* Cu3PO4 in P-3m1, (0001) surface, ending in 3 O over 3 Cu: r2SCAN mean in-plane tensile surface stress 1.1 N/m
* CaF2-type nickel disilicide, Ti as a dilute alloying solute: r2SCAN (remark: it replaces Si; with a chemical potential of -0.1 eV for the replaced atom) solution energy E_sol (elemental solute reference) -0.77 eV
* SrPdSn3 in I4mm, (112) slab, top layer Pd, then SrSn2: r2SCAN E_vac − E_F 3.8 eV
* Y2PdGe6 in Amm2: r2SCAN atomic volume 20 Å3/atom
* TaNbMnB4 in Imm2: r2SCAN with spin–orbit coupling spin magnetization 0.44 T
* Ge3Si in Pmma, As substituting for Ge (site 1 of 3), 1 in 24: PET-MAD-S 1.6 (machine-learned potential) energy of substitution 0.4 eV
* ordered Hf0.5Zr0.5O2 in P2_1, Ga_Zr, in the growth that favours it most: r2SCAN with HSE06 band edges (remark: further charges may be stable) defect formation energy E^f for a mid-gap Fermi level 0.63 eV
* trigonal SiO2(10-10) on top of Cr2O3(01-12): r2SCAN+rVV10 with HSE06 band edges valence band step from the substrate to the film -1.62 eV, conduction band step from the substrate to the film 1.70 eV
* InAl4S7 in Pmn2_1: r2SCAN specific heat at constant volume at 298 K 0.570 J g⁻¹ K⁻¹
* YbMnSb2 in P4/nmm: r2SCAN magnetic moment per atom 0.0 μ_B/atom
* Ga2AlPAs2 in P3m1, -0.75% biaxial strain in the (0001) plane: RS-DDH computed direct band gap 1.804 eV
* orthorhombic trilithium hexafluoroferrate: r2SCAN+U Fe atomic magnetic moment μ(Fe) 4.08 μB
* RbIrS2 in R3m: r2SCAN with spin–orbit coupling spin-splitting energy ΔE (VB) 14 meV, spin-splitting energy ΔE (CB) 39 meV
* ZnO2H2(001) on top of Na2Te(110): r2SCAN+rVV10 with HSE06 band edges valence band step from the substrate to the film -2.03 eV, conduction band step from the substrate to the film 0.17 eV
* Zr4CuAu in P4/mmm: r2SCAN incompressibility 120 GPa
* LiLuSTe in P3m1, (11-20) slab, 10.2 Å film: HISS+SOC computed band gap 2.9 eV
* Mg2Ru5GaSi2 in P4/mbm: r2SCAN with spin–orbit coupling spin magnetization 0.17 T
* La2MgMnO6 in R-3: r2SCAN+U and HSE06 static dielectric constant ε_0 26
* Ti5HfCN5 in P3m1: SevenNet-0 (machine-learned potential) formation enthalpy -1.6 eV per atom
* 3C-carborundum in F-43m, P_Si, in the growth that favours it most: r2SCAN with HSE06 band edges (remark: further charges may be stable) defect formation energy E^f for a mid-gap Fermi level -0.32 eV
* Zr2GeP3 in P-4m2, on the lattice of Zr2GeAs3: N12-SX density of states within about 0.2 eV of the Fermi energy 0.270 states/eV per atom
* Ba3YRhO6 in R-3c, conduction-band electrons: r2SCAN with spin–orbit coupling thermopower at 300 K for a doping level of 1e+18 cm⁻³ -719 uV/K, thermopower at 300 K for a doping level of 1e+19 cm⁻³ -521 uV/K, thermopower at 300 K for a doping level of 1e+20 cm⁻³ -323 uV/K, thermopower at 300 K for a doping level of 1e+21 cm⁻³ -130 uV/K
* YRhAuCu in Pmmm, on the lattice of YRhAuAg: r2SCAN mean distance to the closest neighbouring atom 2.865 Å, ⟨d_NN⟩ (Cu site, 12-fold coordination) 2.955 Å
* CsH3PO3F in P2_1/c: r2SCAN+rVV10 electron DOS effective mass 2.0 m_e, CB effective density of states at 300 K 7.3e+19 per cm³, energy distance from the lowest conduction band to the next 0.00 eV, effective mass of holes 15 m_e, m*_DOS,h 15 m_e, effective valence band density of states (300 K) 1.4e+21 per cm³
* Ca2Sb2O7 in Imma: r2SCAN wavenumber of the most intense infrared band 691 cm^-1, band strength A of the most intense IR absorption 1031 km/mol, ΣI_IR 8183 km/mol, max. polar LO freq. 809 cm^-1
* In2B3N3P2 in I-4m2: LDA computed band gap 0.0 eV
* NiPdF2 in R-3m: r2SCAN+U+rVV10 crystallographic density D_x 6.03 g/cm^3
* zinc telluride (ZnTe) in P6_422, +2.25% uniaxial strain along [0001]: PET-MAD-S 1.6 (machine-learned potential) (remark: without LO-TO splitting) top zone-centre optical mode 187 cm^-1; vs experiment: unstrained ZnTe (zinc blende, F-43m): highest zone-centre phonon 177 cm⁻¹ (single crystal, 300 K, off-resonance Raman)
* ordered Mg0.75Hg0.25Te in P-43m, at 8 GPa: PBEsol+D3 lowest Γ-point phonon frequency excluding acoustic modes (imaginary reported as negative) -40.43 cm^-1
* Tl3In(AsO4)2 in C2/m: r2SCAN electron occupation of the 5p subshell per indium atom 0.7, centroid of the occupied In 5p PDOS (E_VBM = 0) -4.57 eV, electron occupation of the 4s subshell per arsenic atom 0.5, centroid of the occupied As 4s PDOS (E_VBM = 0) -8.60 eV, electron occupation of the 4p subshell per arsenic atom 1.2, centroid of the occupied As 4p PDOS (E_VBM = 0) -4.96 eV
* Hg2MgTe3 in Imm2: r2SCAN lowest Γ-point phonon frequency excluding acoustic modes (imaginary reported as negative) 21.71 cm^-1, directionally averaged lattice thermal conductivity κ_L at 300 K 0.977 W m⁻¹ K⁻¹, isotopically pure lattice thermal conductivity κ_pure at 300 K, averaged over x, y and z 0.981 W m⁻¹ K⁻¹
* Mn2HfF8 in C2/m: r2SCAN+U energy above the ground-state hull 45 meV/atom, crystallographic density D_x 5.07 g/cm^3, E_form (SOC) -3.424 eV per atom